Calculated properties

Crystal; Space group; Case; experiment; Theory; Remark; Result
MgCuAs; P63mc, hexagonal; -; -; DFT-LDA; -; E_f -0.30 eV/atom
GaAlF6; R-3; F vacancy; -; r2SCAN with HSE06 band edges; -; "ZPL (h⁺ capture at q = 0) 6.52 eV; lattice relaxation energy for hole capture by the 0 charge state 2.40 eV; mean phonon energy Eph for capture of a hole by the 0 charge state 51 meV; HR factor S, lower limit (h⁺ capture, charge state 0) 46.6; classical barrier for nonradiative hole capture in charge state 0 1.77 eV; luminescence band maximum for radiative capture of a hole by the defect with charge 0 4.12 eV"
VO2F; Pnma; at 600 K; -; r2SCAN+rVV10; -; "median mean free path Λ of thermal energy carriers 3.0 nm; median heat-carrier speed 2.9 km s⁻¹; median heat-carrier lifetime 1.1 ps"
2H delafossite AlAuO2; -; -; -; GGA-PBEsol; -; volume 11.1 A^3/atom
ZrHf2SiC4; P3m1, trigonal; P3m1 chemical order, 20% hetero-pairs; -; HSE; -; calculated VBM–CBM gap 1.77 eV
Sn2SbAs; R-3m; -; -; GGA-PBEsol; -; net magnetic moment μ 0.00 μB/atom
cristobalite-like GeSe2; I-42d, tetragonal; -; GeSe2 (P21/c): band gap 2.74 eV (at an unstated temperature); HSE; -; calculated VBM–CBM gap 2.37 eV
Ba2SiSe5; Cm, monoclinic; -; -; r2SCAN+rVV10; -; "shear modulus 10.9 GPa; Young's modulus 29.4 GPa; Poisson ratio 0.35; mass density 4.78 g cm⁻³; K 31.5 GPa; universal anisotropy index A^U 2.6"
Zn2Cu21Pt12La; R-3, rhombohedral; -; -; r²SCAN; -; E_f -0.20 eV/atom
FeTe2; Pa-3; -; -; r²SCAN; -; K0 36 GPa
RhScSr3O6; R-3c, rhombohedral; -; -; r²SCAN; -; "wavenumber ν̃ of the most intense IR line 557 cm-1; integrated molar absorption coefficient of the strongest IR band 1609 km/mol; IR intensity summed over all modes 7106 km/mol; maximum polar-mode LO frequency ωLO 639 cm-1"
thiospinel Rh2CoS4; -; neutral cobalt vacancy, μ_Co at the Co-rich limit; -; r²SCAN; -; unrelaxed formation energy E_f 1.94 eV
Rh2HoSi2; I4/mmm, tetragonal; -; -; r²SCAN; metallic, and in good metals electrons carry most of the heat; "ratio of bulk to shear moduli (K/G) 1.75; longitudinal sound velocity 5.82 km s⁻¹; shear wave velocity 3.31 km s⁻¹; Debye velocity 3.68 km s⁻¹; T_Debye 434 K; κL,min 1.1 W/mK"
GaY3O6; Cmc21, orthorhombic; -; -; r²SCAN; -; "most intense Raman peak 648 cm-1; percent area of the most intense Raman band 16; scattering efficiency of the most intense Raman band 42 ×10⁻⁹ per cm per sr; Raman scattering efficiency integrated over the whole spectrum 260 ×10⁻⁹ per cm per sr; average ion-clamped dielectric constant 3.84"
GaIn5As3Sb3; Pmm2, orthorhombic; biaxially strained by +0.75% in the (100) plane; -; r²SCAN; -; "energy relative to the unstrained structure 1.079 meV/atom; ⟨σ∥⟩ (tension positive) 0.767 GPa"
UBrCl2; Cmcm, orthorhombic; -; -; HSE; -; calculated VBM–CBM gap 2.41 eV
InScSe2; R-3m, rhombohedral; -; -; r2SCAN with the gap of HSE06, with independent particles; -; largest principal refractive index at 1310 nm 3.31
K2PbNiN6O12; Fm-3, cubic; -; -; r2SCAN+U; -; E_f -0.78 eV/atom
K2PdCl4(001)/TaON(100) stack; -; -; -; r2SCAN+rVV10; -; "work of separation 0.214 J/m^2; minimum interfacial distance 2.62 Å; interfacial dipole shift -0.969 eV"
FeNb2; I4/mcm, tetragonal; -; -; HSE; -; E_f 0.40 eV/atom
ZrTe4; P21/m, monoclinic; temperature: 300, grain: 50; -; Boltzmann equation in PET-MAD, on a structure that the potential relaxed and DFT didn't; -; direction-averaged κL for 50 nm grains at 300 K from the phonon BTE with an MLIP 0.88 W/mK
Ba2HBr2F; P-4m2; -; -; r2SCAN+rVV10; -; "electron mass m* in the basal (ab) plane 0.45 m_e; electron effective mass along the c axis 1.0 m_e"
YPt6Sb; P4/mmm; 121Sb Mössbauer spectrum; -; r²SCAN; -; "Sb IS vs. InSb 0.66 mm/s; Sb quadrupole interaction eQV_zz -0.12 mm/s; principal EFG component Vzz at the Sb site 0.28 ×10²¹ V/m²; Sb-site field-gradient asymmetry parameter 0.00"
KYGeS4; P21; -; -; r2SCAN+rVV10; -; "stiffness coefficient c11 81.5 GPa; stiffness coefficient c12 15.4 GPa; stiffness coefficient c13 13.5 GPa; stiffness coefficient c22 75.0 GPa; stiffness coefficient c23 10.3 GPa; stiffness coefficient c33 43.2 GPa"
RhCu6F12; R-3, rhombohedral; -; -; HSE; -; calculated VBM–CBM gap 0.00 eV
Ru4Cr4La7SrO24; Pm, monoclinic; -; -; r²SCAN; the magnetic order is undecided; "maximum local moment m_max 2.33 Bohr magnetons; saturation magnetisation μ_0M_s 0.12 T; absolute spin polarisation at the Fermi level 100 %; E(lowest non-FM order) − E(FM) -29 meV per magnetic atom"
AlInP2; R3m, rhombohedral; -; Al0.5In0.5P (alloy, F-43m): smallest direct gap 2.61 eV (film, 6e+17 carriers per cm³, p-type cladding layer in laser structure, photoreflectance); GW (G0W0 from HSE06); -; calculated smallest valence-to-conduction band gap at the same k-point 2.499 eV
Ti5Al2C3(0001)/Mg4Nb2O9(0001) stack; -; -; -; r2SCAN+rVV10; this method failed a lab check: work of separation; work of separation 3.06 J/m^2
CuZn7; Fmmm, orthorhombic; -; -; HSE; -; E_f 0.00 eV/atom
MoSr3O6; C2/m, monoclinic; -2.25% uniaxial deformation along [010], cell otherwise fixed; -; GGA-PBEsol; -; calculated smallest valence-to-conduction band gap at the same k-point 2.470 eV
IrScSr3O6; R-3c, rhombohedral; iridium-193 Mössbauer spectra; -; r²SCAN; -; isomer shift (IS) at the Ir site relative to Ir metal -1.54 mm/s
MoP2O7; C2, monoclinic; -; -; r2SCAN+U; -; E_f -2.33 eV/atom